DFT results

r2SCAN gives Ag6MgY5 (No. 71) an interband ε2 (3 eV) of 6.9 and an interband ε2 (5 eV) of 5.3.
r2SCAN gives Zr2AlC (R-3m) an electron phonon coupling lambda of 0.37, a three lowest branches share of lambda of 59 %, a superconducting temperature of 0.13 K, a superconducting temperature anisotropic of 0.31 K, a superconducting temperature by McMillan's formula of 0.16 K and a superconducting temperature by Allen and Dynes formula of 0.17 K.
r2SCAN+rVV10 gives Ag2TeCl6 (No. 148) a density of 4.11 g/cm³, an energy above competing phases of 21 meV/atom and a cohesive energy of 2.58 eV/atom.
LDA predicts that SiCl4 (No. 217) (2 GPa) has a calculated band gap of 5.20 eV.
r2SCAN+rVV10 gives La3GeS6 (No. 36) a hole mass (along a) of 2.9 m_e, a hole mass (along c) of 3.5 m_e and a hole mass (along b) of 12 m_e.
rSCAN predicts that Cu3PdHg2 (No. 164) (remark: doubtful: it includes the strain energy of another functional's geometry) has an energy of mixing from PdCu and HgCu in the Pm-3m structure of -40.48 meV/atom.
r2SCAN+rVV10 gives NaK2BP2 (No. 12) a mean Bader charge (K) of 0.79 e, a mean Bader charge (Na) of 0.81 e, a mean Bader charge (B) of -1.10 e and a mean Bader charge (P) of -0.64 e.
r2SCAN gives sarabauite (CaSb10O10S6) a bulk modulus of 27 GPa.
r2SCAN predicts that Fe2Rh3Si (Cmmm) has a magnetic moment of 1.36 μB per atom.
r2SCAN+rVV10 predicts that (C4H6O6)(C4H4N2) (No. 1) has a mean Bader charge (C) of 0.84 e, a mean Bader charge (H) of 0.33 e, a mean Bader charge (O) of -1.23 e and a mean Bader charge (N) of -1.31 e.
r2SCAN gives the (110) surface of MnOs (Pm-3m) a work function of 4.71 eV.
LDA gives B20 MnGe (moments aligned ↑↑↓↓) (remark: doubtful: it includes the strain energy of another functional's geometry) an energy relative to the parallel start of -4.692 meV per Mn atom.
r2SCAN predicts that Cu4AuGe (Imma) has a permittivity at 633 nm (ε1) of -13 and a permittivity at 633 nm (ε2) of 13.
r2SCAN+rVV10 gives non-crystalline Ge30As32Te38 (remark: a learned potential made the glass; this method failed its lab check; its conductivities tend to be low) a Allen-Feldman thermal conductivity (100 K) of 0.144 W/(m K), a Allen-Feldman thermal conductivity (150 K) of 0.151 W/(m K), a Allen-Feldman thermal conductivity (200 K) of 0.154 W/(m K), a Allen-Feldman thermal conductivity (250 K) of 0.156 W/(m K), a Allen-Feldman thermal conductivity (400 K) of 0.158 W/(m K) and a Allen-Feldman thermal conductivity (500 K) of 0.158 W/(m K).
SCAN+rVV10 predicts that IBr3 (No. 2) (3 GPa) has a volume of 29.6 Å³ per atom.
r2SCAN predicts that Zn3Ga4Al3Ge3N13 (P63) has a bulk modulus of 191 GPa.
r2SCAN+rVV10 predicts that B2PS (No. 164) has a formation energy of -0.42 eV per atom.
r2SCAN gives V2Zr2C3(101) surface (No. 12) a work function of 3.70 eV.
LAK gives BaMgF4 (Cmc21) an isotropic shear modulus of 35.5 GPa, an isotropic Young's modulus of 89.4 GPa, an isotropic Poisson's ratio of 0.260, an elastic constant C11 of 143 GPa, an elastic constant C12 of 35.3 GPa and an elastic constant C13 of 68.7 GPa. Experiment gives it a shear modulus of 33.18 GPa (orthorhombic, 293 K, Hill average of single-crystal constants, ultrasonic pulse) and a Poisson's ratio of 0.269 (orthorhombic, 293 K, Hill average of measured single-crystal constants, ultrasonic pulse).
r2SCAN predicts that Ni18Sc6Si11 (No. 71) has a states at the Fermi level of 0.39 per eV per atom.
r2SCAN gives MnTa3 (No. 223) a density of states within about 0.4 eV of the Fermi level of 1.001 states/eV per atom.
r2SCAN predicts that Ag3Mg9La (No. 12) has a colour CIELAB (L*) of 88, a colour CIELAB (a*) of 0.00, a colour CIELAB (b*) of 5 and a colour CIELAB (C*) of 5.
r2SCAN gives NiPt (P-1) a mean Bader basin volume (Ni) of 10.3 Å³ and a mean Bader basin volume (Pt) of 16.2 Å³.
r2SCAN+rVV10 predicts that CsOH·3H2O (No. 14) has a field gradient Vzz (Cs) of 5.44 ×10²¹ V/m², a field gradient's asymmetry (Cs) of 0.45, a quadrupole coupling size (Cs) of 0.451 MHz and a highest NQR line (Cs) of 0.095 MHz.
r2SCAN+SOC predicts that vysotskite (PdS) has a valence spin splitting of 0.00 meV, a valence spin splitting coefficient α of 0.00 eV Å, a conduction spin splitting of 0.00 meV and a conduction spin splitting coefficient α of 0.00 eV Å.
r2SCAN gives ZnAg4Mg2Y (No. 166) a states at the Fermi level of 0.43 per eV per atom.
r2SCAN predicts that AlAgS2 (No. 166) has a formation energy of -0.87 eV per atom.
r2SCAN gives InYBa (No. 129) a resistivity times mean free path along worst axis of 219 ×10⁻¹⁶ Ω m².
r2SCAN predicts that ZnRhMg2Ba (No. 123) has a states at the Fermi level of 0.56 per eV per atom.
r2SCAN gives double perovskite TmSr2SbO6 (remark: 4f levels left out) an energy above hull of 0.0 meV/atom, a density of 6.78 g/cm³ and a formation energy with spin-orbit coupling of -2.983 eV/atom. When TmSr2SbO6 (tetragonal) is measured, the density is 6.86 g/cm³.
r2SCAN predicts that AlGa2Rh3 (No. 123) has a field gradient Vzz (Ga) of -0.44 ×10²¹ V/m², a field gradient's asymmetry (Ga) of 0.00, a quadrupole coupling size (Ga) of 1.80 MHz, a highest NQR line (Ga) of 0.900 MHz, a field gradient Vzz (Al) of 0.32 ×10²¹ V/m² and a field gradient's asymmetry (Al) of 0.00.
r2SCAN predicts that Al2Ti (No. 65) (1.5 GPa) has a lattice constant a of 3.898 Å, a lattice constant b of 12.03 Å, a lattice constant c of 3.973 Å, a density of 3.631 g/cm³, a mean distance to the nearest neighbour of 2.711 Å and a shortest distance from Ti to its first shell of neighbours of 2.709 Å. When Al2Ti (Cmmm) is measured, a = 3.959, b = 12.094 Å (diffraction, on the paper's own axes). When Al2Ti (I41/amd) at ambient pressure is measured, the density is 3.512 g/cm³ (X-ray density).